DFT results

Task: estimate the r²SCAN result for Co2LaGe2 (#139).
Answer: crystallographic density Dx 7.856 g/cm³, mean distance to the closest neighbouring atom 2.506 angstrom, unit-cell parameter a 4.025 angstrom, c-axis lattice parameter 10.49 angstrom and Co-site bond length averaged over the 4 nearest neighbours 2.336 angstrom
As measured, it has a = 4.11, c = 10.26 Å (powder X-ray diffraction).

Q: What does r²SCAN+rVV10 give for Pbcn W2C(010) on R-3m Ti8C5(0001)?
A: The work of separation is 5.21 J m⁻², the minimum atom–atom distance between film and substrate is 1.92 angstrom and the contact potential is -0.15 eV.

Q: What does GGA-PBEsol give for Pd7Se2 (#14)?
A: The formation energy from the elements is -0.2 eV atom⁻¹.

Task: estimate the r²SCAN shifted to the HSE06 gap result for K2GeO2 (#2).
Answer: n∞ 1.81, electronic contribution to the dielectric constant 3.26, refractive index n (λ = 589 nm) 1.88, Δn (long-wavelength limit) 0.072, birefringence (λ = 589 nm) 0.091 and direct absorption onset at α = 1 μm⁻¹ 3.33 eV

Q: What does r²SCAN shifted to the HSE06 gap give for CdSO3 (#148)?
A: The direct absorption onset at α = 1 μm⁻¹ is 4.93 eV, the computed energy difference ΔE (absorption onset minus band gap) is 0.23 eV, the direct absorption onset at α = 10 μm⁻¹ is 5.67 eV, the direct-transition absorption coefficient α(589 nm) is 0.00 per μm and the ideal solar cell efficiency for a 0.5 μm thick absorber with direct absorption only is 0.0 %.

Task: estimate the r²SCAN result for Pt2RhMo (#25).
Answer: intensity reflection coefficient at 450 nm 72 %, intensity reflection coefficient at 550 nm 71 %, intensity reflection coefficient at 633 nm 68 % and intensity reflection coefficient at 650 nm 68 %

Task: estimate the r²SCAN result for ZnCuCoZr2 (#11).
Answer: volume per atom 16 A^3/atom

Q: What does r²SCAN give for Zn2Ni5Ce2 (#166)?
A: The imaginary dielectric function ε2 (interband only) at 3 eV is 15 and the imaginary dielectric function ε2 (interband only) at 5 eV is 7.0.

Task: estimate the r²SCAN+rVV10 result for BaAs2F12 (#2).
Answer: energy above the convex hull 0.0 meV/atom, E_coh per atom 4.06 eV atom⁻¹ and crystallographic density Dx 4.38 g/cm³

Task: estimate the r²SCAN result for δ-AlO3H3.
Answer: elastic modulus c11 200 GPa, elastic modulus c12 51.3 GPa, elastic modulus c13 23.2 GPa, elastic modulus c22 234 GPa, elastic modulus c23 24.8 GPa and elastic modulus c33 269 GPa

Q: What does r²SCAN + spin-orbit coupling give for Al2Ir2NiCrV2 (#115)?
A: The orbital magnetic moment of chromium with spins along c is 0.029 μ_B and the μ_orb of Cr (spins ∥ a) is 0.009 μ_B.

Task: estimate the r²SCAN result for Pt2LaBa (#166).
Answer: λ at the reflectance dip 570 nm and dip reflectance 32 %

Q: What does GGA-PBEsol give for Ba3SrZn3Cl14 (P31m)?
A: The formation energy from the elements is -2.0 eV atom⁻¹.

Task: estimate the r²SCAN result for MoW (#129).
Answer: imaginary dielectric function ε2 (interband only) at 0.5 eV 30, imaginary dielectric function ε2 (interband only) at 0.75 eV 25, imaginary dielectric function ε2 (interband only) at 1 eV 21, imaginary dielectric function ε2 (interband only) at 1.25 eV 18, imaginary dielectric function ε2 (interband only) at 1.5 eV 20 and imaginary dielectric function ε2 (interband only) at 2 eV 30

Q: What does r²SCAN give for Pt2ZnAl2 (P-3m1)?
A: The EFG tensor eigenvalue Vzz for Zn is 6.49 ×10²¹ V/m², the electric field gradient asymmetry η at the zinc nucleus is 0.00, the absolute value of the nuclear quadrupole coupling constant of zinc is 19.1 MHz, the Zn NQR frequency ν_NQR (highest line) is 5.74 MHz, the EFG tensor eigenvalue Vzz for Al is -2.38 ×10²¹ V/m² and the electric field gradient asymmetry η at the aluminum nucleus is 0.00.

Q: What does r²SCAN give for Sn2In3Ag4 (#12)?
A: The 5s-projected electron count per Sn site in the occupied bands is 1.6, the centre of gravity of the occupied Sn 5s states with respect to the Fermi energy is -7.02 eV, the 5p-projected electron count per Sn site in the occupied bands is 2.7 and the centre of gravity of the occupied Sn 5p states with respect to the Fermi energy is -3.03 eV.

Task: estimate the HSE06+BSE result for CaK2H3F (#71).
Answer: ground-state direct-exciton binding energy 1.169 eV, lowest optically allowed excitonic transition energy 3.340 eV and n_BSE(589 nm) 1.877

Q: What does HSE give for Cu2ThP2 (#164)?
A: The computed lowest direct band-gap energy E_dir is 1.022 eV.

Q: What does HSE give for a random alloy of SrW0.1Mo0.9O4 (I41/a)?
A: The computed electronic band gap is 5.3 eV.

Q: What does DFT-LDA give for NiCo2ScC (#123)?
A: The volume per atom is 11 A^3/atom.

Q: What does r²SCAN+rVV10 with HSE06 band edges give for R-3 MgPdF6(21-3-2) on P42/mnm MgF2(110)?
A: The band offset VBM(MgPdF6) − VBM(MgF2) is -0.15 eV and the band offset CBM(MgPdF6) − CBM(MgF2) is -5.54 eV.

Task: estimate the HSE result for an AlCa3Na3P4(10-10) slab (#186) (terminated by Ca over 2 Na, from the bulk band edges).
Answer: valence band maximum below the vacuum level 2.8 eV

Task: estimate the HSE result for CdMnS2 (Cm).
Answer: computed electronic band gap 2.7 eV
When Mn0.5Cd0.5S (alloy) is measured, the optical gap is 2.24 eV (powder, direct-gap plot, (αhν)^2, diffuse reflectance Tauc plot).

Task: estimate the HSE result for RuTiBaAs2 (#119).
Answer: density of states N(E) averaged over approximately EF ± 0.2 eV 0.409 states/eV per atom

Task: estimate the r²SCAN result for Cr3W (#123).
Answer: density of states at the Fermi level with spin-orbit coupling 0.20 per eV per atom and cohesive energy Ec including the spin-orbit interaction 4.38 eV atom⁻¹

Q: What does r²SCAN give for NaCl-type GaN (remark: without LO-TO splitting)?
A: The highest-frequency Γ mode without LO–TO splitting is 252 cm^-1.
Measurements on GaN (F-43m) find a highest zone-centre phonon of 552 cm⁻¹.

Q: What does r²SCAN+rVV10 shifted to the HSE06 gap give for NiTaCs2Se4 (#15)?
A: The computed energy difference ΔE (absorption onset minus band gap) is 0.00 eV, the direct absorption onset at α = 10 μm⁻¹ is 4.16 eV, the direct-transition absorption coefficient α(589 nm) is 0.00 per μm and the ideal solar cell efficiency for a 0.5 μm thick absorber with direct absorption only is 10.6 %.

Task: estimate the HSE result for Ga2Mg2Se3S2 (#164).
Answer: computed band gap of the monolayer 1.79 eV

Q: What does r²SCAN give for MgO (#225)?
A: The Fröhlich polaron constant α of conduction electrons is 1.74, the electron polaron stabilization energy is 159 meV, the polaron effective mass m*p (electron) is 0.51 m₀, the Fröhlich α (holes) is 3.89, the hole polaron binding energy is 367 meV and the polaron mass for holes is 5.9 m₀.

Q: What does r²SCAN give for a Rh2Si(111) slab (#225)?
A: The electron work function is 4.9 eV.

Task: estimate the GGA-PBEsol result for In2Ni2Rh4BC (#139).
Answer: formation energy from the elements -0.3 eV atom⁻¹

Task: estimate the r²SCAN+rVV10 result for the (001) surface of Bi4(P2Se6)3 (P-1) (ending in Se over Se and 3 Se).
Answer: computed E_gap at the surface 1.64 eV